LuSF in P4/nmm | DFT (r2SCAN) | calculated smallest direct gap 1.80 eV
YHSe in P-6m2 | hybrid DFT (HSE06) | calculated smallest direct gap 2.73 eV | mass density 5.66 g/cc | E_compound − E_competing phases -91 meV per atom
rhombohedral Rb2Sn(CO3)2 in R-3m, No. 166 | hybrid DFT (HSE06) | calculated smallest direct gap 4.22 eV
orthorhombic CaPa2N4 in Cmcm, No. 63 | hybrid DFT (HSE06) | calculated smallest direct gap 1.91 eV | calculated Eg (with SOC) 1.72 eV
tetragonal CrHfF6 in I4/mmm, No. 139 | DFT (r2SCAN) | calculated smallest direct gap 1.44 eV
orthorhombic BaCuScS3 in Cmcm, No. 63 | hybrid DFT (HSE06) | calculated smallest direct gap 2.04 eV | mass density 4.43 g/cc | E_compound − E_competing phases -60 meV per atom [experiment: band gap 2.06 eV (powder, diffuse reflection spectroscopy)]
rhombohedral Cs3AuSe2 in R-3c, No. 167 | hybrid DFT (HSE06) | calculated smallest direct gap 2.86 eV
Y2S3 in Fddd | r²SCAN+rVV10 | calculated smallest direct gap 2.17 eV [experiment: Y2S3 (monoclinic, P21/m): band gap 2.58 eV]
cubic Tl3TaS4 in I-43m, No. 217 | hybrid DFT (HSE06) | calculated smallest direct gap 3.20 eV [experiment: band gap 2.7 eV (optical absorption edge)]
monoclinic Rb3TbI6 in C2, No. 5 | hybrid DFT (HSE06) (remark: 4f levels left out) | calculated smallest direct gap 4.67 eV
tetragonal Na2AgTaTe4 in P-42m, No. 111 | hybrid DFT (HSE06) | calculated smallest direct gap 2.38 eV
triclinic NaLi3SiO4 in P1, No. 1 | DFT (r2SCAN) | calculated smallest direct gap 4.20 eV